Mg3 Pd4 Y1 (space group P4/mmm) by DFT-r2SCAN -> plasma frequency 5.27 eV, rms Fermi velocity 7.92 ×10⁵ m/s, resistivity times mean free path 14.9 ×10⁻¹⁶ Ω m², lowest plasma frequency 2.73 eV, highest plasma frequency 6.16 eV, resistivity times mean free path along best axis 11.3 ×10⁻¹⁶ Ω m²
Ir3 K2 Np1 O12 (space group R-3m) by DFT-r2SCAN -> plasma frequency 1.78 eV, rms Fermi velocity 2.95 ×10⁵ m/s, resistivity times mean free path 50.4 ×10⁻¹⁶ Ω m², lowest plasma frequency 0.62 eV, highest plasma frequency 2.14 eV, resistivity times mean free path along best axis 35.6 ×10⁻¹⁶ Ω m²
Ag1 Al8 Pd2 (space group C2/m) by DFT-r2SCAN -> plasma frequency 5.16 eV, rms Fermi velocity 9.02 ×10⁵ m/s, resistivity times mean free path 17.7 ×10⁻¹⁶ Ω m², lowest plasma frequency 4.86 eV, highest plasma frequency 5.49 eV, resistivity times mean free path along best axis 14.9 ×10⁻¹⁶ Ω m²
Au2 Si2 Sm1 (space group I4/mmm) by DFT-r2SCAN -> plasma frequency 5.09 eV, rms Fermi velocity 8.80 ×10⁵ m/s, resistivity times mean free path 17.1 ×10⁻¹⁶ Ω m², lowest plasma frequency 4.99 eV, highest plasma frequency 5.14 eV, resistivity times mean free path along best axis 16.0 ×10⁻¹⁶ Ω m²
Ti6PdSb2 (space group P-62m) by DFT-r2SCAN -> plasma frequency 2.92 eV, rms Fermi velocity 2.75 ×10⁵ m/s, resistivity times mean free path 16.3 ×10⁻¹⁶ Ω m², lowest plasma frequency 1.40 eV, highest plasma frequency 4.65 eV, resistivity times mean free path along best axis 6.52 ×10⁻¹⁶ Ω m²
Eu1 Pd2 Pt3 (space group P6/mmm) by DFT-r2SCAN -> plasma frequency 3.90 eV, rms Fermi velocity 2.95 ×10⁵ m/s, resistivity times mean free path 11.6 ×10⁻¹⁶ Ω m², lowest plasma frequency 3.57 eV, highest plasma frequency 4.48 eV, resistivity times mean free path along best axis 8.66 ×10⁻¹⁶ Ω m²
Co3 Rh1 Sb4 (space group P2/m) by DFT-r2SCAN -> plasma frequency 3.19 eV, rms Fermi velocity 3.71 ×10⁵ m/s, resistivity times mean free path 19.2 ×10⁻¹⁶ Ω m², lowest plasma frequency 3.16 eV, highest plasma frequency 3.22 eV, resistivity times mean free path along best axis 18.0 ×10⁻¹⁶ Ω m²
Fe1 Sb2 Y1 (space group P4/nmm) by DFT-r2SCAN -> plasma frequency 4.29 eV, rms Fermi velocity 6.49 ×10⁵ m/s, resistivity times mean free path 23.0 ×10⁻¹⁶ Ω m², lowest plasma frequency 1.57 eV, highest plasma frequency 5.14 eV, resistivity times mean free path along best axis 16.8 ×10⁻¹⁶ Ω m²
AgMnTe2 (space group Ibam) by r2SCAN+rVV10 -> plasma frequency 2.44 eV, rms Fermi velocity 4.67 ×10⁵ m/s, resistivity times mean free path 40.5 ×10⁻¹⁶ Ω m², lowest plasma frequency 2.21 eV, highest plasma frequency 2.68 eV, resistivity times mean free path along best axis 32.7 ×10⁻¹⁶ Ω m²
ScZr3Al2 (space group Pnma) by DFT-r2SCAN -> plasma frequency 2.06 eV, rms Fermi velocity 2.23 ×10⁵ m/s, resistivity times mean free path 29.8 ×10⁻¹⁶ Ω m², lowest plasma frequency 1.33 eV, highest plasma frequency 2.87 eV, resistivity times mean free path along best axis 18.6 ×10⁻¹⁶ Ω m²
TiAu6In2 (space group C2/m) by DFT-r2SCAN -> plasma frequency 4.37 eV, rms Fermi velocity 5.83 ×10⁵ m/s, resistivity times mean free path 16.7 ×10⁻¹⁶ Ω m², lowest plasma frequency 3.90 eV, highest plasma frequency 4.84 eV, resistivity times mean free path along best axis 14.2 ×10⁻¹⁶ Ω m²
Cu14 Se10 Tl5 (space group C2/m) by DFT-r2SCAN -> plasma frequency 1.16 eV, rms Fermi velocity 1.88 ×10⁵ m/s, resistivity times mean free path 74.3 ×10⁻¹⁶ Ω m², lowest plasma frequency 0.54 eV, highest plasma frequency 1.73 eV, resistivity times mean free path along best axis 36.5 ×10⁻¹⁶ Ω m²
LaAlSi (space group I-4m2) by DFT-r2SCAN -> plasma frequency 1.77 eV, rms Fermi velocity 4.10 ×10⁵ m/s, resistivity times mean free path 70.3 ×10⁻¹⁶ Ω m², lowest plasma frequency 1.72 eV, highest plasma frequency 1.79 eV, resistivity times mean free path along best axis 66.8 ×10⁻¹⁶ Ω m² [observed: LaAlSi (I41md): plasma energy 1.49 eV (single crystal, 295 K, infrared reflectivity)]
Eu1 O8 P2 Sn1 (space group C2/m) by DFT-r2SCAN -> plasma frequency 0.45 eV, rms Fermi velocity 1.21 ×10⁵ m/s, resistivity times mean free path 539 ×10⁻¹⁶ Ω m², lowest plasma frequency 0.40 eV, highest plasma frequency 0.52 eV, resistivity times mean free path along best axis 422 ×10⁻¹⁶ Ω m²
O1 P1 Pa1 Tc1 (space group P4/nmm) by DFT-r2SCAN -> plasma frequency 2.09 eV, rms Fermi velocity 2.58 ×10⁵ m/s, resistivity times mean free path 31.6 ×10⁻¹⁶ Ω m², lowest plasma frequency 0.91 eV, highest plasma frequency 2.47 eV, resistivity times mean free path along best axis 22.7 ×10⁻¹⁶ Ω m²
Co5 Fe6 Mn1 (space group Cmmm) by DFT-r2SCAN -> plasma frequency 5.22 eV, rms Fermi velocity 4.94 ×10⁵ m/s, resistivity times mean free path 12.4 ×10⁻¹⁶ Ω m², lowest plasma frequency 4.94 eV, highest plasma frequency 5.69 eV, resistivity times mean free path along best axis 11.0 ×10⁻¹⁶ Ω m²